DFT results

Crystal & Symmetry & Functional & Result & measured \\
\hline
Ca$_{3}$Au$_{14}$Bi & P3m1, no. 156 & r2SCAN & distance to the convex hull 7 meV/atom; E$_{coh}$ 3.57 eV per atom; density of states at the Fermi energy 0.26 per eV per atom; bare Sommerfeld coefficient 11.0 mJ/(mol K²); ρ 14.05 g cm⁻³; formation energy with SOC -0.432 eV per atom & - \\
CaMg$_{2}$Pd & Cmcm, no. 63 & r2SCAN & distance to the convex hull 0.0 meV/atom; E$_{coh}$ 2.88 eV per atom; density of states at the Fermi energy 0.54 per eV per atom; bare Sommerfeld coefficient 5.12 mJ/(mol K²); ρ 3.51 g cm⁻³ & - \\
CuTe & P4/nmm, no. 129 & r²SCAN+rVV10 & distance to the convex hull 0.0 meV/atom; E$_{coh}$ 3.39 eV per atom; density of states at the Fermi energy 0.51 per eV per atom; bare Sommerfeld coefficient 2.38 mJ/(mol K²); ρ 7.00 g cm⁻³; formation energy with SOC -0.070 eV per atom & CuTe (Pmmn): cohesive energy = 578 kJ/mol (heats of formation), formation enthalpy = -23.19 kJ/mol (powder, 298 K, high-speed emf); CuTe (orthorhombic, Pmmn): density = 7.09 g/cm³ (298 K) \\
V$_{4}$Mo$_{3}$Rh & Pmmm, no. 47 & r2SCAN & distance to the convex hull 14 meV/atom; E$_{coh}$ 5.35 eV per atom; density of states at the Fermi energy 0.64 per eV per atom; bare Sommerfeld coefficient 12.00 mJ/(mol K²); ρ 8.76 g cm⁻³ & - \\
Fe$_{3}$NiSi$_{4}$ & R3, no. 146 & r2SCAN & distance to the convex hull 0.0 meV/atom; E$_{coh}$ 5.01 eV per atom; density of states at the Fermi energy 0.18 per eV per atom; bare Sommerfeld coefficient 3.52 mJ/(mol K²); ρ 6.50 g cm⁻³ & - \\
HfPd$_{8}$Sn$_{2}$ & C2/m, no. 12 & r2SCAN & distance to the convex hull 76 meV/atom; E$_{coh}$ 4.73 eV per atom; density of states at the Fermi energy 0.45 per eV per atom; bare Sommerfeld coefficient 11.8 mJ/(mol K²); ρ 11.69 g cm⁻³; formation energy with SOC -0.572 eV per atom & - \\
Sc4CN & P2/m & r2SCAN & distance to the convex hull 31 meV/atom; E$_{coh}$ 5.74 eV per atom; density of states at the Fermi energy 0.63 per eV per atom; bare Sommerfeld coefficient 8.88 mJ/(mol K²); ρ 3.36 g cm⁻³ & - \\
BaRhGa4 & Pmma & r2SCAN & distance to the convex hull 56 meV/atom; E$_{coh}$ 3.69 eV per atom; density of states at the Fermi energy 0.35 per eV per atom; bare Sommerfeld coefficient 4.92 mJ/(mol K²); ρ 6.79 g cm⁻³ & - \\
K$_{3}$HgO & P2$_{1}$/m, no. 11 & r²SCAN+rVV10 & distance to the convex hull 43 meV/atom; E$_{coh}$ 2.05 eV per atom; density of states at the Fermi energy 0.14 per eV per atom; bare Sommerfeld coefficient 1.65 mJ/(mol K²); ρ 3.94 g cm⁻³; formation energy with SOC -0.788 eV per atom & - \\
La5AlTe4 & I4/m & r²SCAN+rVV10 & distance to the convex hull 16 meV/atom; E$_{coh}$ 5.04 eV per atom; density of states at the Fermi energy 0.44 per eV per atom; bare Sommerfeld coefficient 10.5 mJ/(mol K²); ρ 6.05 g cm⁻³; formation energy with SOC -1.547 eV per atom & - \\
MoIr2 & Pnma & r2SCAN & distance to the convex hull 0.0 meV/atom; E$_{coh}$ 6.99 eV per atom; density of states at the Fermi energy 0.39 per eV per atom; bare Sommerfeld coefficient 2.76 mJ/(mol K²); ρ 18.3 g cm⁻³; formation energy with SOC -0.359 eV per atom & - \\
La$_{6}$MgZn$_{5}$ & Immm, no. 71 & r2SCAN & distance to the convex hull 7 meV/atom; E$_{coh}$ 3.01 eV per atom; density of states at the Fermi energy 0.99 per eV per atom; bare Sommerfeld coefficient 28.1 mJ/(mol K²); ρ 6.05 g cm⁻³ & - \\
Ta$_{2}$NiIr & P4/mmm, no. 123 & r2SCAN & distance to the convex hull 104 meV/atom; E$_{coh}$ 7.34 eV per atom; density of states at the Fermi energy 0.71 per eV per atom; bare Sommerfeld coefficient 6.72 mJ/(mol K²); ρ 17 g cm⁻³; formation energy with SOC -0.424 eV per atom & - \\
TiRhCuZn & F$\bar{4}$3m, no. 216 & r2SCAN & distance to the convex hull 93 meV/atom; E$_{coh}$ 4.30 eV per atom; density of states at the Fermi energy 0.82 per eV per atom; bare Sommerfeld coefficient 7.72 mJ/(mol K²); ρ 8.51 g cm⁻³ & - \\
Cs$_{2}$TlPbBr$_{6}$ & P2$_{1}$/c, no. 14 & r²SCAN+rVV10 & distance to the convex hull 41 meV/atom; E$_{coh}$ 2.95 eV per atom; density of states at the Fermi energy 0.28 per eV per atom; bare Sommerfeld coefficient 6.7 mJ/(mol K²); ρ 5.00 g cm⁻³; formation energy with SOC -1.317 eV per atom & - \\
Sc$_{4}$Ir$_{2}$Al & R$\bar{3}$m, no. 166 & r2SCAN & distance to the convex hull 48 meV/atom; E$_{coh}$ 5.68 eV per atom; density of states at the Fermi energy 0.53 per eV per atom; bare Sommerfeld coefficient 8.75 mJ/(mol K²); ρ 7.30 g cm⁻³; formation energy with SOC -0.829 eV per atom & - \\
NiRh4 & Immm & r2SCAN & distance to the convex hull 30 meV/atom; E$_{coh}$ 5.25 eV per atom; density of states at the Fermi energy 1.33 per eV per atom; bare Sommerfeld coefficient 15.70 mJ/(mol K²); ρ 11.81 g cm⁻³ & - \\
Hf$_{2}$VFe$_{3}$ & R$\bar{3}$m, no. 166 & r2SCAN & distance to the convex hull 10 meV/atom; E$_{coh}$ 5.43 eV per atom; density of states at the Fermi energy 0.68 per eV per atom; bare Sommerfeld coefficient 9.60 mJ/(mol K²); ρ 10.72 g cm⁻³; formation energy with SOC -0.201 eV per atom & - \\
ScRu$_{4}$Sn$_{6}$ & I$\bar{4}$2m, no. 121 & r2SCAN & distance to the convex hull 58 meV/atom; E$_{coh}$ 4.69 eV per atom; density of states at the Fermi energy 0.65 per eV per atom; bare Sommerfeld coefficient 16.9 mJ/(mol K²); ρ 8.47 g cm⁻³; formation energy with SOC -0.250 eV per atom & - \\
Rb$_{7}$ZrP$_{4}$ & Pmn2$_{1}$, no. 31 & r²SCAN+rVV10 & distance to the convex hull 0.0 meV/atom; E$_{coh}$ 2.73 eV per atom; density of states at the Fermi energy 0.79 per eV per atom; bare Sommerfeld coefficient 22.4 mJ/(mol K²); ρ 3.27 g cm⁻³ & - \\
Ni$_{14}$GeSi & P4/mmm, no. 123 & r2SCAN & distance to the convex hull 39 meV/atom; E$_{coh}$ 4.74 eV per atom; density of states at the Fermi energy 1.26 per eV per atom; bare Sommerfeld coefficient 47.7 mJ/(mol K²); ρ 8.98 g cm⁻³ & - \\
MoPd12Al3 & P4/mmm & r2SCAN & distance to the convex hull 34 meV/atom; E$_{coh}$ 4.58 eV per atom; density of states at the Fermi energy 0.55 per eV per atom; bare Sommerfeld coefficient 20.6 mJ/(mol K²); ρ 10.33 g cm⁻³ & - \\
Y$_{6}$Ge$_{2}$SbSe$_{3}$ & C2/m, no. 12 & r²SCAN+rVV10 & distance to the convex hull 22 meV/atom; E$_{coh}$ 5.44 eV per atom; density of states at the Fermi energy 0.18 per eV per atom; bare Sommerfeld coefficient 5.0 mJ/(mol K²); ρ 5.64 g cm⁻³; formation energy with SOC -1.688 eV per atom & - \\
Ta2CrFe & Fm-3m & r2SCAN & distance to the convex hull 54 meV/atom; E$_{coh}$ 6.01 eV per atom; density of states at the Fermi energy 0.33 per eV per atom; bare Sommerfeld coefficient 3.12 mJ/(mol K²); ρ 13.69 g cm⁻³; formation energy with SOC -0.009 eV per atom & - \\